DFT-HSE06 predicts that Ti<sub>7</sub>Ge [Pm-3, #200] has a lowest optical phonon at the zone centre (negative if imaginary) of 111.9 cm⁻¹.
PET-OMat-S (machine-learned potential) gives IrTa<sub>2</sub> [I4/mcm, #140] a lowest optical phonon at the zone centre (negative if imaginary) of 67.79 cm⁻¹.
DFT (LDA) gives B2 cobalt aluminide [Pm-3m, #221] (+1.5% shear strain between [001] and [110]) a lowest optical phonon at the zone centre (negative if imaginary) of 340.4 cm⁻¹.
BEEF-vdW gives GaZn<sub>3</sub>AlSe<sub>6</sub> [R3m, #160] a lowest optical phonon at the zone centre (negative if imaginary) of 27.27 cm⁻¹.
DFT-HSE06 predicts that In<sub>2</sub>SbTe [P4/mmm, #123] has a lowest optical phonon at the zone centre (negative if imaginary) of 27.45 cm⁻¹.
PET-OMat-S (machine-learned potential) predicts that PdTiGe [P-62m, #189] (+0.5% uniaxial strain along [11-20]) has a lowest optical phonon at the zone centre (negative if imaginary) of 68.07 cm⁻¹.
DFT-HSE06 predicts that BiZrLi [P4/nmm, #129] (on the lattice of ScZrBi) has a lowest optical phonon at the zone centre (negative if imaginary) of 37.24 cm⁻¹.
PET-MAD-S 1.6 (machine-learned potential) gives barium hexafluorohafnate [R-3m, #166] a lowest optical phonon at the zone centre (negative if imaginary) of -66.47 cm⁻¹.
DFT-PBEsol predicts that MoNbTa [Imma, #74] has a lowest optical phonon at the zone centre (negative if imaginary) of 125.8 cm⁻¹, an electron-phonon coupling constant λ of 0.315 and an electrons' mean free path at 300 K of 8.780 nm.
DFT-r2SCAN predicts that Zn<sub>2</sub>HgS<sub>2</sub>Te [P3m1, #156] has a lowest optical phonon at the zone centre (negative if imaginary) of 30.07 cm⁻¹, a mean lattice thermal conductivity at 300 K of 1.875 W/(m K), a lattice thermal conductivity across the c axis at 300 K of 2.158 W/(m K) and a mean lattice thermal conductivity at 300 K with a single isotope of each element of 1.899 W/(m K).
DFT-HSE06 predicts that tungsten digermanide [I4/mmm, #139] (+2% biaxial strain in the (001) plane, other dimensions held) has a lowest optical phonon at the zone centre (negative if imaginary) of 146.9 cm⁻¹.
DFT-r2SCAN predicts that SnRh<sub>2</sub>Y [I4/mmm, #139] (+1.5% shear strain between [110] and [001]) has a lowest optical phonon at the zone centre (negative if imaginary) of 118.7 cm⁻¹.
DFT-r2SCAN gives hexagonal cadmium telluride a lowest optical phonon at the zone centre (negative if imaginary) of 28.34 cm⁻¹.
DFT-PBEsol predicts that Zr<sub>8</sub>CN [Fm-3m, #225] has a lowest optical phonon at the zone centre (negative if imaginary) of 57.87 cm⁻¹.
DFT-r2SCAN predicts that Cu<sub>2</sub>TeSe<sub>6</sub> [P-31m, #162] has a lowest optical phonon at the zone centre (negative if imaginary) of 37.99 cm⁻¹.
SOGGA predicts that ordered ScSe<sub>0.5</sub>S<sub>0.5</sub> [R-3m, #166] has a lowest optical phonon at the zone centre (negative if imaginary) of 175.0 cm⁻¹.
DFT-r2SCAN gives AuGeAs2 [C2/m] (at 20 GPa) a lowest optical phonon at the zone centre (negative if imaginary) of 65.80 cm⁻¹.
DFT-PBEsol predicts that IrNb<sub>5</sub> [Cmmm, #65] (on the lattice of V5Ir) has a lowest optical phonon at the zone centre (negative if imaginary) of 159.2 cm⁻¹.
PET-OMat-S (machine-learned potential) predicts that Pt8Sn [I4/mmm] has a lowest optical phonon at the zone centre (negative if imaginary) of 75.12 cm⁻¹.
PET-OMat-S (machine-learned potential) gives Pt<sub>2</sub>BaB<sub>2</sub> [I4/mmm, #139] a lowest optical phonon at the zone centre (negative if imaginary) of 63.53 cm⁻¹.
DFT-r2SCAN gives ordered MgS₀.₂₅Se₀.₂₅Te₀.₅ [#156] a lowest optical phonon at the zone centre (negative if imaginary) of 32.71 cm⁻¹.
DFT-PBEsol predicts that A15 PtV<sub>3</sub> (+2.4% biaxial strain in the (001) plane, other dimensions held) has a lowest optical phonon at the zone centre (negative if imaginary) of 83.71 cm⁻¹.
In the lab, unstrained SnSe2 (P-3m1) shows a thermal conductivity of 6.9 W/(m K) (single crystal, in the basal plane, 300 K, laser flash) and a thermal conductivity of 0.9 W/(m K) (single crystal, along c, 300 K, laser flash). r²SCAN+D3(BJ) predicts that CdI2-type tin diselenide (-1.5% biaxial strain in the (0001) plane) has a lowest optical phonon at the zone centre (negative if imaginary) of 122.7 cm⁻¹, a mean lattice thermal conductivity at 300 K of 8.249 W/(m K), a lattice thermal conductivity across the c axis at 300 K of 11.77 W/(m K), a lattice thermal conductivity along the c axis at 300 K of 1.213 W/(m K) and a mean lattice thermal conductivity at 300 K with a single isotope of each element of 8.437 W/(m K).
DFT-PBEsol gives GaSiO3 [P-31m] (+1.5% shear strain between [0001] and [11-20]) a lowest optical phonon at the zone centre (negative if imaginary) of 182.3 cm⁻¹, a mean electronic relative permittivity of 3.554 and a long-wavelength refractive index (mean over directions) of 1.885.
DFT-HSE06 gives BaNiBiO6 [P312] (remark: doubtful: the run may have ended in a false, metastable or unconverged electronic or spin state) a lowest optical phonon at the zone centre (negative if imaginary) of -1284 cm⁻¹.
DFT-PBEsol gives Sn<sub>2</sub>Cu<sub>2</sub>Sr [C2/m, #12] (+2% uniaxial strain along [001], other dimensions held) a lowest optical phonon at the zone centre (negative if imaginary) of 91.59 cm⁻¹.
DFT-r2SCAN predicts that Rh<sub>3</sub>Ca<sub>2</sub>As [R-3m, #166] (+1% biaxial strain in the (0001) plane) has a lowest optical phonon at the zone centre (negative if imaginary) of 89.41 cm⁻¹.
rVV10 predicts that C<sub>4</sub>H<sub>5</sub>BrClN<sub>3</sub> [P-1, #2] (at 1.5 GPa) has a lowest optical phonon at the zone centre (negative if imaginary) of 58.66 cm⁻¹.
optPBE-vdW predicts that ZnIrTiMg [F-43m, #216] has a lowest optical phonon at the zone centre (negative if imaginary) of 106.4 cm⁻¹.
rVV10 predicts that Hg<sub>2</sub>Te<sub>2</sub>Se<sub>3</sub>S [Cm, #8] (+0.75% biaxial strain in the (001) plane) has a lowest optical phonon at the zone centre (negative if imaginary) of -41.74 cm⁻¹.
SevenNet-l3i5+D3(BJ) (machine-learned potential) gives ScLuS<sub>2</sub>BrCl [Pmm2, #25] a lowest optical phonon at the zone centre (negative if imaginary) of 55.95 cm⁻¹.
DFT-r2SCAN gives RhLaAs [I4<sub>1</sub>md, #109] (-0.75% biaxial strain in the (001) plane) a lowest optical phonon at the zone centre (negative if imaginary) of 66.34 cm⁻¹.